Cu2Mn(PO4)2 [P1, No. 1] by HSE06 hybrid DFT => theoretical bandgap 2.76 eV
FrCmPo2 [R-3m, No. 166] by r²SCAN+rVV10 => average Fr Bader charge 0.74 e, average Bader charge of Cm 1.59 e, average Po Bader charge -1.16 e
RbInUCl6 [P-31c, No. 163] by r²SCAN+U shifted to the HSE06 gap => ordinary index no at 589 nm (E ⊥ c) 1.76, RI at 589 nm (along c) 1.70
GaBP2 [I-42d, No. 122] by DD-r²SCANH with spin-orbit coupling => theoretical bandgap 1.65 eV
SnGeMoO6 [P4_2nm, No. 102], at 300 K by r2SCAN meta-GGA => third-order force as a percentage of the second-order force for classical thermal displacements 13, percent of heat-carrying phonon scattering due to four-phonon processes 2, 100 × κC/(κP + κC) 6
BaCd2P2 [P-3m1], -1.5% biaxial strain in the (11-20) plane by DFT (PBEsol) (remark: without LO-TO splitting) => highest Γ-point phonon frequency 267 cm-1; vs observed: unstrained BaCd2P2 (P-3m1): highest zone-centre phonon 262 cm⁻¹ (powder, Raman)
cubic cadmium sulfide (110)/magnesium phosphide (110) junction by r²SCAN+rVV10 with HSE06 band edges => valence band step from the substrate to the film -0.649 eV, conduction band step from the substrate to the film -0.770 eV
Y3AlTe6 [Cmc2_1, No. 36] by r²SCAN+rVV10 => cell volume per atom 32.3 Å^3/atom
CsVO2(SeO3) [P2_1, No. 4] by r2SCAN meta-GGA => G-modulus 12.3 GPa, Young's modulus (Y) 32.1 GPa, Poisson ratio 0.31, ρ 3.83 g/cc, bulk modulus of elasticity 26.8 GPa, Ranganathan–Ostoja-Starzewski anisotropy index 0.61
LiNbO3-type zinc metastannate [R3c, No. 161] by HSE06 hybrid DFT => theoretical smallest direct gap 3.15 eV, theoretical energy gap including spin-orbit interaction 3.14 eV, theoretical SOC-corrected minimum direct gap 3.14 eV; vs observed: band gap 3.4 eV
Nb2Fe3Ni [R-3m] by r2SCAN meta-GGA => net spin moment 0.00 μ_B/atom
Sr2RhGa6 [P-3m1, No. 164] by r2SCAN meta-GGA => real relative permittivity (n² − k²) at 633 nm -12, ε″(633 nm) 19
YAlTeO6 [P-31c, No. 163], point defect N_O, in the growth that favours it most by r²SCAN with HSE06 band edges (remark: further charges may be stable) => formation energy (EF = Eg/2) 4.27 eV
CsInAl2Cl8 [R-3] by r²SCAN+rVV10 => m* of holes parallel to the (001) plane 8.7 m0, effective hole mass along the crystallographic c axis 30 m0
SrPd5Sn2 [Immm] by r2SCAN meta-GGA => cell volume per atom 20.0 Å^3/atom
SrNi2GeN [Cmcm, No. 63] by r2SCAN meta-GGA => ρλ along the worst axis 26.7 ×10⁻¹⁶ Ω m², current spin polarization 51 %